Computed values

Calculations on FePd2Te2 (space group P21/m, #11) with r²SCAN yield a volume of 21 Å³ per atom.
Calculations on Y3PdIn5 (space group P-62m, #189) (uniaxial strain ∥ [1-100]: +1.5%) with HISS yield a volume of 24 Å³ per atom.
Calculations on Li4CaAs2 (space group R-3m) with PET-OMat-S+D3(BJ) (machine-learned potential) yield a volume of 17 Å³ per atom.
With r²SCAN, we obtain for NbRh4Pt4 (space group I4/mmm, #139) a volume of 15 Å³ per atom.
Calculations on Bi3O4 (space group P-1, #2) with r²SCAN+rVV10 yield a volume of 17 Å³ per atom.
With r²SCAN, we obtain for Li3Cl2At (space group Imm2) (-1.2% biaxial strain in the (001) plane) a volume of 25 Å³ per atom.
With GGA-PBEsol, we obtain for Mn2SbBi (space group R-3m, #166) a volume of 21 Å³ per atom.
Calculations on WSn (space group I4/mmm) with HISS yield a volume of 20 Å³ per atom.
Calculations on CClN (space group I4mm, #107) (4 GPa) with HSE06+D3 yield a volume of 18 Å³ per atom. Measurements on CClN (Pmmn) at ambient pressure find a volume of 21.63 Å³/atom (diffraction).
Calculations on C5H6O3 (space group P21/c, #14) with r²SCAN+rVV10 yield a volume of 9 Å³ per atom. In the lab, C5H6O3 (P21/c) shows a volume of 9.47 Å³/atom (100 K, diffraction).
Calculations on WRu2Zn (space group Fm-3m, #225) (2.5 GPa) with GGA-PBEsol yield a volume of 14 Å³ per atom.
With r²SCAN+rVV10, we obtain for MgHgPb2As4 (space group I-4, #82) a volume of 29 Å³ per atom.
With r²SCAN, we obtain for Mg2InVN4 (space group Pmn21) a volume of 13 Å³ per atom.
Calculations on La2IrAg (space group P21/m) with r²SCAN yield a volume of 27 Å³ per atom.
Calculations on BeP2 (space group C2/c, #15) with r²SCAN yield a volume of 16 Å³ per atom.
With r²SCAN, we obtain for CaMg5Sn6 (space group C2/m) a volume of 25 Å³ per atom.
Calculations on LiYS2 (space group R-3m) with GGA-PBEsol yield a volume of 20 Å³ per atom.
Calculations on BaSiP2O8 (space group C2/m) with HSE yield a volume of 13 Å³ per atom.
With r²SCAN, we obtain for KLi3B4O8 (space group R-3, #148) a volume of 10 Å³ per atom. Experiment gives it a volume of 10.05 Å³/atom (296 K, diffraction).
Calculations on Cs3FeBr5 (space group I4/mcm, #140) with r²SCAN yield a volume of 40 Å³ per atom.
Calculations on LiBi2InO6 (space group R3) with r²SCAN yield a volume of 13 Å³ per atom.
Calculations on TlPu3Br8 (space group R-3m, #166) with r²SCAN+U yield a volume of 44 Å³ per atom.
Calculations on MgGa2Te4 (space group I422, #97) with BEEF-vdW yield a volume of 31 Å³ per atom.
With vdW-DF-cx, we obtain for Ba2SrPbTe3S (space group Pm, #6) a volume of 37 Å³ per atom.